Measured properties

Task: give the experimental result for PbTiO3 (cubic perovskite, Pm-3m, Z = 1, 763 K).
Answer: unit cell volume 63 Å³

Task: give the experimental result for RbC3O3N9H4 (P-1, 80 atoms per cell, 100 K, diffraction).
Answer: unit cell volume 966 Å³

Q: What unit cell volume has been measured for LiSb3O8 (P21/c, 24 atoms per cell, diffraction)?
A: 269 Å³.

Q: What unit cell volume has been measured for LaCu3(RuO3)4 (Im-3, Z = 2, 175 K, neutron powder diffraction)?
A: 418 Å³.

Task: give the experimental result for Zn4B6SeO12 (I-43m, 46 atoms per cell, 220 K, diffraction).
Answer: unit cell volume 453 Å³

Task: give the experimental result for BaCoO3 (2H-BaNiO3 type, P63/mmc, 10 atoms per cell).
Answer: unit cell volume 132 Å³

Task: give the experimental result for Ti5TlSe8 (C2/m, 28 atoms per cell, diffraction).
Answer: unit cell volume 594 Å³

Task: give the experimental result for LaGe2Pt (Cmcm, Z = 4, X-ray diffraction).
Answer: unit cell volume 330 Å³

Task: give the experimental result for In5Cl9 (R-3c, hexagonal axes, Z = 6, diffraction).
Answer: unit cell volume 2350 Å³

Task: give the experimental result for V2WO6 (P42/mnm, 18 atoms per cell, diffraction).
Answer: unit cell volume 190 Å³

Q: What unit cell volume has been measured for Rb2SnBr6 (Fm-3m, Z = 4, single crystal, 101 K, single-crystal X-ray diffraction)?
A: 1180 Å³.

Q: What unit cell volume has been measured for Ca2P2O7 (P41, Z = 8, diffraction)?
A: 1080 Å³.

Task: give the experimental result for ZnCu2GeS4 (Pmn21, 16 atoms per cell, powder).
Answer: unit cell volume 301 Å³

Task: give the experimental result for CuH7C5SeIN2 (P21/c, Z = 4, 298 K, diffraction).
Answer: unit cell volume 834 Å³

Q: What unit cell volume has been measured for Mn2C7S2O7 (P212121, 72 atoms per cell, 293 K, diffraction)?
A: 1190 Å³.

Q: What unit cell volume has been measured for In3Ni2 (P-3m1, Z = 1, diffraction)?
A: 87 Å³.

Q: What unit cell volume has been measured for BaSnO3 (Pm-3m, Z = 1, powder XRD)?
A: 70 Å³.

Q: What unit cell volume has been measured for BH3O3 (P-1, 28 atoms per cell, diffraction)?
A: 274 Å³.

Task: give the experimental result for Cs2NaYbCl6 (cubic elpasolite, Fm-3m, Z = 4, 300 K).
Answer: unit cell volume 1220 Å³

Task: give the experimental result for Tm (hcp (A3), P63/mmc, 2 atoms per cell).
Answer: unit cell volume 60 Å³

Task: give the experimental result for Ca3VN3 (Cmcm, 28 atoms per cell, diffraction).
Answer: unit cell volume 449 Å³

Task: give the experimental result for Cu2PHO5 (Pnnm, 36 atoms per cell, 180 K, diffraction).
Answer: unit cell volume 397 Å³

Task: give the experimental result for SrO (Fm-3m, 8 atoms per cell, diffraction).
Answer: unit cell volume 136 Å³

Q: What unit cell volume has been measured for TiCo2 (MgCu2 type (C15), Fd-3m, 24 atoms per cell, Ti-rich side, X-ray diffraction)?
A: 301 Å³.

Q: What unit cell volume has been measured for SrLi2Ta2O7 (I4/mmm, Z = 2, diffraction)?
A: 284 Å³.

Q: What unit cell volume has been measured for Pr2Ni7P4 (Pmn21, 26 atoms per cell, diffraction)?
A: 364 Å³.

Q: What unit cell volume has been measured for HCNO (C2/c, 48 atoms per cell, 293 K, diffraction)?
A: 484 Å³.

Task: give the experimental result for NbN (Fm-3m, 8 atoms per cell, diffraction).
Answer: unit cell volume 84 Å³

Q: What unit cell volume has been measured for Ti (hcp (A3), P63/mmc, 2 atoms per cell)?
A: 35 Å³.

Q: What unit cell volume has been measured for SiNi (Pnma, Z = 4, diffraction)?
A: 97 Å³.

Task: give the experimental result for Sr8Fe3N8 (C2/m, Z = 2, 295 K, diffraction).
Answer: unit cell volume 721 Å³

Task: give the experimental result for PrAs (NaCl type, Fm-3m, 8 atoms per cell).
Answer: unit cell volume 216 Å³